Ga2TeSe2 in I41md by r2SCAN meta-GGA => κ_ph,a (300 K, r2SCAN BTE) 3.04 W/mK, b-axis lattice thermal conductivity at room temperature from the Boltzmann transport equation with r2SCAN 3.04 W/mK, r2SCAN BTE lattice thermal conductivity along c at room temperature 2.90 W/mK, phonon MFP at 50% of cumulative κ_L at room temperature from the Boltzmann transport equation with r2SCAN 137.0 nm, mean κ_lat at room temperature with no phonon–isotope scattering (r2SCAN phonon BTE) 3.04 W/mK, four-phonon scattering fraction for heat-carrying modes at room temperature from the Boltzmann transport equation with r2SCAN 14.0 %
Lu3O6Sc in R-3 by r2SCAN meta-GGA => κ_ph,a (300 K, r2SCAN BTE) 13.59 W/mK, b-axis lattice thermal conductivity at room temperature from the Boltzmann transport equation with r2SCAN 13.59 W/mK, r2SCAN BTE lattice thermal conductivity along c at room temperature 11.92 W/mK, phonon MFP at 50% of cumulative κ_L at room temperature from the Boltzmann transport equation with r2SCAN 135.0 nm, mean κ_lat at room temperature with no phonon–isotope scattering (r2SCAN phonon BTE) 13.03 W/mK, four-phonon scattering fraction for heat-carrying modes at room temperature from the Boltzmann transport equation with r2SCAN 2.7 %
KSi in I41/acd by r2SCAN meta-GGA => κ_ph,a (300 K, r2SCAN BTE) 0.69 W/mK, b-axis lattice thermal conductivity at room temperature from the Boltzmann transport equation with r2SCAN 0.69 W/mK, r2SCAN BTE lattice thermal conductivity along c at room temperature 0.59 W/mK, phonon MFP at 50% of cumulative κ_L at room temperature from the Boltzmann transport equation with r2SCAN 10.2 nm, mean κ_lat at room temperature with no phonon–isotope scattering (r2SCAN phonon BTE) 0.66 W/mK, four-phonon scattering fraction for heat-carrying modes at room temperature from the Boltzmann transport equation with r2SCAN 10.5 %
HgCd3GeTe6 in P-421m by r2SCAN meta-GGA => κ_ph,a (300 K, r2SCAN BTE) 1.22 W/mK, b-axis lattice thermal conductivity at room temperature from the Boltzmann transport equation with r2SCAN 1.22 W/mK, r2SCAN BTE lattice thermal conductivity along c at room temperature 1.06 W/mK, phonon MFP at 50% of cumulative κ_L at room temperature from the Boltzmann transport equation with r2SCAN 93.1 nm, mean κ_lat at room temperature with no phonon–isotope scattering (r2SCAN phonon BTE) 1.17 W/mK, four-phonon scattering fraction for heat-carrying modes at room temperature from the Boltzmann transport equation with r2SCAN 18.4 %
O26Si4Sr3Ta6 in P-62m by r2SCAN meta-GGA => κ_ph,a (300 K, r2SCAN BTE) 1.13 W/mK, b-axis lattice thermal conductivity at room temperature from the Boltzmann transport equation with r2SCAN 1.13 W/mK, r2SCAN BTE lattice thermal conductivity along c at room temperature 2.09 W/mK, phonon MFP at 50% of cumulative κ_L at room temperature from the Boltzmann transport equation with r2SCAN 1.7 nm, mean κ_lat at room temperature with no phonon–isotope scattering (r2SCAN phonon BTE) 1.48 W/mK, four-phonon scattering fraction for heat-carrying modes at room temperature from the Boltzmann transport equation with r2SCAN 16.7 %
AlGa3N4 in Cm by r2SCAN meta-GGA => κ_ph,a (300 K, r2SCAN BTE) 124.44 W/mK, b-axis lattice thermal conductivity at room temperature from the Boltzmann transport equation with r2SCAN 158.42 W/mK, r2SCAN BTE lattice thermal conductivity along c at room temperature 139.42 W/mK, phonon MFP at 50% of cumulative κ_L at room temperature from the Boltzmann transport equation with r2SCAN 653.5 nm, mean κ_lat at room temperature with no phonon–isotope scattering (r2SCAN phonon BTE) 150.43 W/mK, four-phonon scattering fraction for heat-carrying modes at room temperature from the Boltzmann transport equation with r2SCAN 2.9 %
chalcopyrite AgGaSe2 in I-42d by r2SCAN meta-GGA => κ_ph,a (300 K, r2SCAN BTE) 0.83 W/mK, b-axis lattice thermal conductivity at room temperature from the Boltzmann transport equation with r2SCAN 0.83 W/mK, r2SCAN BTE lattice thermal conductivity along c at room temperature 0.74 W/mK, phonon MFP at 50% of cumulative κ_L at room temperature from the Boltzmann transport equation with r2SCAN 7.4 nm, mean κ_lat at room temperature with no phonon–isotope scattering (r2SCAN phonon BTE) 0.81 W/mK, four-phonon scattering fraction for heat-carrying modes at room temperature from the Boltzmann transport equation with r2SCAN 36.1 %; vs measured: thermal conductivity = 1.1 W/(m K) (single crystal, in the basal plane), thermal conductivity = 1 W/(m K) (single crystal, along c)
gamma-InSe in R3m by r2SCAN+rVV10 => κ_ph,a (300 K, r2SCAN BTE) 11.44 W/mK, b-axis lattice thermal conductivity at room temperature from the Boltzmann transport equation with r2SCAN 11.44 W/mK, r2SCAN BTE lattice thermal conductivity along c at room temperature 1.62 W/mK, phonon MFP at 50% of cumulative κ_L at room temperature from the Boltzmann transport equation with r2SCAN 80.5 nm, mean κ_lat at room temperature with no phonon–isotope scattering (r2SCAN phonon BTE) 8.31 W/mK, four-phonon scattering fraction for heat-carrying modes at room temperature from the Boltzmann transport equation with r2SCAN 14.7 %; vs measured: thermal conductivity = 8.5 W/(m K) (γ, in the basal plane), thermal conductivity = 0.76 W/(m K) (along c, 295 K, time-domain thermoreflectance)
MgNb4O10 in P1 by r2SCAN meta-GGA => κ_ph,a (300 K, r2SCAN BTE) 6.36 W/mK, b-axis lattice thermal conductivity at room temperature from the Boltzmann transport equation with r2SCAN 6.65 W/mK, r2SCAN BTE lattice thermal conductivity along c at room temperature 5.31 W/mK, phonon MFP at 50% of cumulative κ_L at room temperature from the Boltzmann transport equation with r2SCAN 47.1 nm, mean κ_lat at room temperature with no phonon–isotope scattering (r2SCAN phonon BTE) 6.06 W/mK, four-phonon scattering fraction for heat-carrying modes at room temperature from the Boltzmann transport equation with r2SCAN 4.0 %
FeO6SbZr in P312 by r2SCAN meta-GGA (remark: without scattering by spins) => κ_ph,a (300 K, r2SCAN BTE) 11.29 W/mK, b-axis lattice thermal conductivity at room temperature from the Boltzmann transport equation with r2SCAN 11.29 W/mK, r2SCAN BTE lattice thermal conductivity along c at room temperature 11.51 W/mK, mean κ_lat at room temperature with no phonon–isotope scattering (r2SCAN phonon BTE) 11.44 W/mK, largest principal value of the r2SCAN BTE lattice thermal conductivity tensor at room temperature 11.51 W/mK
CaGaON in Pca21 by r2SCAN meta-GGA => κ_ph,a (300 K, r2SCAN BTE) 7.15 W/mK, b-axis lattice thermal conductivity at room temperature from the Boltzmann transport equation with r2SCAN 5.91 W/mK, r2SCAN BTE lattice thermal conductivity along c at room temperature 8.43 W/mK, phonon MFP at 50% of cumulative κ_L at room temperature from the Boltzmann transport equation with r2SCAN 9.5 nm, mean κ_lat at room temperature with no phonon–isotope scattering (r2SCAN phonon BTE) 7.26 W/mK, four-phonon scattering fraction for heat-carrying modes at room temperature from the Boltzmann transport equation with r2SCAN 10.1 %
GeTeTm2 in R-3m by r2SCAN+rVV10 (remark: without scattering by electrons; metallic, and in good metals electrons carry most of the heat; the lattice part leaves out scattering by electrons, so may be too high) => κ_ph,a (300 K, r2SCAN BTE) 13.99 W/mK, b-axis lattice thermal conductivity at room temperature from the Boltzmann transport equation with r2SCAN 13.99 W/mK, r2SCAN BTE lattice thermal conductivity along c at room temperature 12.17 W/mK, mean κ_lat at room temperature with no phonon–isotope scattering (r2SCAN phonon BTE) 13.67 W/mK, largest principal value of the r2SCAN BTE lattice thermal conductivity tensor at room temperature 13.99 W/mK
2H-S2Sn in P-3m1 by r2SCAN+rVV10 => κ_ph,a (300 K, r2SCAN BTE) 16.14 W/mK, b-axis lattice thermal conductivity at room temperature from the Boltzmann transport equation with r2SCAN 16.14 W/mK, r2SCAN BTE lattice thermal conductivity along c at room temperature 2.32 W/mK, phonon MFP at 50% of cumulative κ_L at room temperature from the Boltzmann transport equation with r2SCAN 65.0 nm, mean κ_lat at room temperature with no phonon–isotope scattering (r2SCAN phonon BTE) 11.75 W/mK, four-phonon scattering fraction for heat-carrying modes at room temperature from the Boltzmann transport equation with r2SCAN 3.9 %; vs measured: S2Sn (P-3m1): thermal conductivity = 3.45 W/(m K) (nanostructure, 16 nm, in the basal plane, 295 K, microfabricated thermoelectric measurement platform)
corundum-type Mg4O9Ta2 by r2SCAN meta-GGA => κ_ph,a (300 K, r2SCAN BTE) 7.50 W/mK, b-axis lattice thermal conductivity at room temperature from the Boltzmann transport equation with r2SCAN 7.50 W/mK, r2SCAN BTE lattice thermal conductivity along c at room temperature 8.20 W/mK, phonon MFP at 50% of cumulative κ_L at room temperature from the Boltzmann transport equation with r2SCAN 68.3 nm, mean κ_lat at room temperature with no phonon–isotope scattering (r2SCAN phonon BTE) 7.80 W/mK, four-phonon scattering fraction for heat-carrying modes at room temperature from the Boltzmann transport equation with r2SCAN 4.0 %
Cu2HgGeTeS3 in Cm by r2SCAN meta-GGA => κ_ph,a (300 K, r2SCAN BTE) 1.44 W/mK, b-axis lattice thermal conductivity at room temperature from the Boltzmann transport equation with r2SCAN 1.44 W/mK, r2SCAN BTE lattice thermal conductivity along c at room temperature 1.23 W/mK, phonon MFP at 50% of cumulative κ_L at room temperature from the Boltzmann transport equation with r2SCAN 56.7 nm, mean κ_lat at room temperature with no phonon–isotope scattering (r2SCAN phonon BTE) 1.32 W/mK, four-phonon scattering fraction for heat-carrying modes at room temperature from the Boltzmann transport equation with r2SCAN 23.6 %
fergusonite LuNbO4 by r2SCAN meta-GGA => κ_ph,a (300 K, r2SCAN BTE) 5.43 W/mK, b-axis lattice thermal conductivity at room temperature from the Boltzmann transport equation with r2SCAN 4.04 W/mK, r2SCAN BTE lattice thermal conductivity along c at room temperature 5.29 W/mK, phonon MFP at 50% of cumulative κ_L at room temperature from the Boltzmann transport equation with r2SCAN 19.7 nm, mean κ_lat at room temperature with no phonon–isotope scattering (r2SCAN phonon BTE) 4.95 W/mK, four-phonon scattering fraction for heat-carrying modes at room temperature from the Boltzmann transport equation with r2SCAN 6.9 %
Li6O6Te in R-3 by r2SCAN meta-GGA => κ_ph,a (300 K, r2SCAN BTE) 4.24 W/mK, b-axis lattice thermal conductivity at room temperature from the Boltzmann transport equation with r2SCAN 4.24 W/mK, r2SCAN BTE lattice thermal conductivity along c at room temperature 3.54 W/mK, phonon MFP at 50% of cumulative κ_L at room temperature from the Boltzmann transport equation with r2SCAN 18.2 nm, mean κ_lat at room temperature with no phonon–isotope scattering (r2SCAN phonon BTE) 4.03 W/mK, four-phonon scattering fraction for heat-carrying modes at room temperature from the Boltzmann transport equation with r2SCAN 21.8 %
wollastonite-type CaGeO3 by r2SCAN meta-GGA => κ_ph,a (300 K, r2SCAN BTE) 2.93 W/mK, b-axis lattice thermal conductivity at room temperature from the Boltzmann transport equation with r2SCAN 2.76 W/mK, r2SCAN BTE lattice thermal conductivity along c at room temperature 2.36 W/mK, phonon MFP at 50% of cumulative κ_L at room temperature from the Boltzmann transport equation with r2SCAN 41.5 nm, mean κ_lat at room temperature with no phonon–isotope scattering (r2SCAN phonon BTE) 2.71 W/mK, four-phonon scattering fraction for heat-carrying modes at room temperature from the Boltzmann transport equation with r2SCAN 16.0 %
Cu2GaAlSeS3 in P1 by r2SCAN meta-GGA => κ_ph,a (300 K, r2SCAN BTE) 7.40 W/mK, b-axis lattice thermal conductivity at room temperature from the Boltzmann transport equation with r2SCAN 7.01 W/mK, r2SCAN BTE lattice thermal conductivity along c at room temperature 7.28 W/mK, phonon MFP at 50% of cumulative κ_L at room temperature from the Boltzmann transport equation with r2SCAN 216.0 nm, mean κ_lat at room temperature with no phonon–isotope scattering (r2SCAN phonon BTE) 7.29 W/mK, four-phonon scattering fraction for heat-carrying modes at room temperature from the Boltzmann transport equation with r2SCAN 10.8 %
Li2CaGeO4 in I-42m by r2SCAN+rVV10 => κ_ph,a (300 K, r2SCAN BTE) 10.08 W/mK, b-axis lattice thermal conductivity at room temperature from the Boltzmann transport equation with r2SCAN 10.08 W/mK, r2SCAN BTE lattice thermal conductivity along c at room temperature 6.66 W/mK, phonon MFP at 50% of cumulative κ_L at room temperature from the Boltzmann transport equation with r2SCAN 22.5 nm, mean κ_lat at room temperature with no phonon–isotope scattering (r2SCAN phonon BTE) 9.15 W/mK, four-phonon scattering fraction for heat-carrying modes at room temperature from the Boltzmann transport equation with r2SCAN 10.5 %